First-principles data

Ba(110) on N-ended Ta2N(11−21) (ε-Fe2N structure)
functional: r2SCAN+rVV10
ideal work of separation (W_sep): 1.56 J/m^2
min(W_sep, 2γ_metal): 0.80 J/m^2
Young–Dupré contact angle: 0 °
equilibrium interface separation d_eq: 1.73 Å

tetragonal RuIr6Ga (#123)
functional: r2SCAN
bulk modulus B_0: 332 GPa

orthorhombic In2Mo3O12
functional: r2SCAN+U
mean atomic volume: 18.6 Å3/atom

tin(100) on top of monoclinic molybdenum dioxide (010)
functional: r2SCAN+rVV10
separation work: 0.829 J/m^2
shortest interatomic distance across the interface: 2.16 Å
ΔΦ (Sn relative to MoO2): -1.96 eV

monoclinic Tl2BaMoBr8 (#10)
functional: r2SCAN+U+rVV10
mean atomic volume: 33.9 Å3/atom

orthorhombic PrCrO3 (#62)
functional: r2SCAN+U
main component V_zz of the EFG tensor at Cr: 0.173 ×10²¹ V/m²
chromium electric field gradient (EFG) asymmetry parameter: 0.78
magnitude of e²qQ/h at the Cr site: 0.626 MHz
max. NQR freq. (Cr): 0.344 MHz

monoclinic Ca3Ge2N2 (#11)
functional: r2SCAN
R(450 nm): 31 %
R(550 nm): 31 %
R(633 nm): 25 %
R(650 nm): 24 %

orthorhombic Hf3ZnN (#63)
functional: r2SCAN
modulus of rigidity (G): 104 GPa
Young's modulus E: 256 GPa
Poisson's ratio σ: 0.24
theoretical density: 12.5 g cm⁻³
B: 162 GPa
A_U: 0.16

tetragonal SnGe4Se3Te2 (#107), under biaxial strain of -2% in the (110) plane
functional: PBEsol
elastic strain energy: 9.226 meV atom⁻¹
average in-plane normal stress (+ tensile, − compressive): -3.048 GPa

Ba3Al on amorphous HfSiO4
functional: r2SCAN
remark: a learned potential made the glass
work function of the metal surface exposed by separating the interface: 2.28 eV

rhombohedral BiFeO3 (R3c), -2% biaxial strain in the (0001) plane
functional: LDA+U
largest on-site spin moment: 4.087 μ_B
experiment: unstrained BiFeO3 (rhombohedrally distorted perovskite, R3c): ordered moment = 4.11 μB (single crystal, for Fe)

Nb3V3Ir2 (Pmm2)
functional: r2SCAN
absorption cross section per unit volume of a small sphere in water from 400 to 700 nm: 9.9 μm²/μm³
absorption cross section per unit volume of a small sphere in water from 700 to 1350 nm: 2.8 μm²/μm³

orthorhombic SrCu2Ga2Al (#63)
functional: r2SCAN
main component V_zz of the EFG tensor at Sr: -3.19 ×10²¹ V/m²
strontium electric field gradient (EFG) asymmetry parameter: 0.81
magnitude of e²qQ/h at the Sr site: 23.5 MHz
max. NQR freq. (Sr): 3.70 MHz
main component V_zz of the EFG tensor at Cu: -1.87 ×10²¹ V/m²
copper electric field gradient (EFG) asymmetry parameter: 0.64

AgAlSe2 (P42/m)
functional: PBEsol
lowest zone-centre optic mode frequency (negative when imaginary): 28.30 cm⁻¹

Ti2SnPtS8 (P3m1), neutral Ti vacancy (site 1 of 2), 36-atom cell
functional: r2SCAN+rVV10
remark: doubtful: the moment doesn't fit the electron count, so bands are partly filled on this k-mesh
total spin moment m_s of the cell: 2.258 μ_B
largest on-site spin moment: 0.272 μ_B

monoclinic Ti4TaMo (#12)
functional: r2SCAN
Ti-3d N(E_F) per eV per Ti atom: 1.15
Ta-5d N(E_F) per eV per Ta atom: 1.00
Mo-4d N(E_F) per eV per Mo atom: 0.51